r2SCAN run on Sr2IrO4 (I4/mmm) finished: largest local moment = 0.42 μ_B, magnetization = 0.11 T, magnitude of the spin polarisation of the Fermi-level density of states = 65 %, energy by which FM order is favored over the best competing order = 0.0 meV per magnetic atom; vs experiment: Sr2IrO4 (I41/acd): ordered moment = 0.3 μB (for Ir), saturation moment per atom = 0.0071 μB (polycrystal, 5 K, weak ferromagnet, moment at 70 kOe, vibrating sample magnetometer)
r2SCAN run on TaV₂N₂ (P6₃/mmc, No. 194) finished: largest local moment = 1.07 μ_B, magnetization = 0.00 T, magnitude of the spin polarisation of the Fermi-level density of states = 0.0 %, energy by which FM order is favored over the best competing order = -51 meV per magnetic atom
r2SCAN+U run on SrCoCl₄ (I4₁/a, No. 88) finished: largest local moment = 2.62 μ_B, magnetization = 0.00 T, energy by which FM order is favored over the best competing order = -2 meV per magnetic atom
r2SCAN run on MnAl₂C₂ (P2/c, No. 13) finished: largest local moment = 4.16 μ_B, magnetization = 0.00 T, energy by which FM order is favored over the best competing order = -90.9 meV per magnetic atom
r2SCAN+U run on Fe₂P₂O₇ (ferrous pyrophosphate) (P2₁/c, No. 14) finished: largest local moment = 3.44 μ_B, magnetization = 0.00 T, energy by which FM order is favored over the best competing order = -2 meV per magnetic atom
r2SCAN+rVV10 run on LaNi₂SbO₆ (P6₃/m, No. 176) finished: largest local moment = 1.62 μ_B, magnetization = 0.00 T, energy by which FM order is favored over the best competing order = -3 meV per magnetic atom
r2SCAN run on FeOCl (Pmmn) finished: largest local moment = 3.74 μ_B, magnetization = 0.00 T, energy by which FM order is favored over the best competing order = -176 meV per magnetic atom
r2SCAN run on Cu₆CoO₈ (Fm-3m, No. 225) finished: largest local moment = 2.41 μ_B, magnetization = 0.02 T, magnitude of the spin polarisation of the Fermi-level density of states = 5 %, energy by which FM order is favored over the best competing order = 67 meV per magnetic atom
r2SCAN+rVV10 run on EuBi₃O₄Cl₃ (I4mm, No. 107) (remark: the magnetic order is undecided) finished: largest local moment = 6.47 μ_B, magnetization = 0.38 T, magnitude of the spin polarisation of the Fermi-level density of states = 86 %, energy by which FM order is favored over the best competing order = 0.0 meV per magnetic atom
r2SCAN run on Li₂Mg₅Ni₃O₁₀ (P-1, No. 2) finished: largest local moment = 1.54 μ_B, magnetization = 0.00 T, energy by which FM order is favored over the best competing order = -27 meV per magnetic atom
r2SCAN run on Mn2O3 (C2/c) finished: largest local moment = 3.17 μ_B, magnetization = 0.00 T, energy by which FM order is favored over the best competing order = -53.5 meV per magnetic atom; vs experiment: Mn2O3 (Pbca): ordered moment = 4.2 μB (for Mn, 2 K, neutron powder diffraction)
r2SCAN+U run on ScCr₂ZrF₁₂ (P1, No. 1) finished: largest local moment = 3.08 μ_B, magnetization = 0.35 T, energy by which FM order is favored over the best competing order = 3 meV per magnetic atom
r2SCAN run on ScIr₃B₂ (P6/mmm, No. 191) (remark: the magnetic order is undecided) finished: largest local moment = 0.25 μ_B, magnetization = 0.00 T, magnitude of the spin polarisation of the Fermi-level density of states = 0.0 %, energy by which FM order is favored over the best competing order = -1 meV per magnetic atom
r2SCAN run on BaCoMnOS₂ (P2₁/m, No. 11) finished: largest local moment = 3.61 μ_B, magnetization = 0.00 T, energy by which FM order is favored over the best competing order = -196.7 meV per magnetic atom
r2SCAN+U run on CoU₆O₁₄ (R3, No. 146) finished: largest local moment = 2.65 μ_B, magnetization = 0.30 T, magnitude of the spin polarisation of the Fermi-level density of states = 100 %, energy by which FM order is favored over the best competing order = -4 meV per magnetic atom
r2SCAN run on Mo₂CoGa₂B₂ (Cmmm, No. 65) (remark: the magnetic order is undecided) finished: largest local moment = 0.79 μ_B, magnetization = 0.07 T, magnitude of the spin polarisation of the Fermi-level density of states = 3 %, energy by which FM order is favored over the best competing order = 1 meV per magnetic atom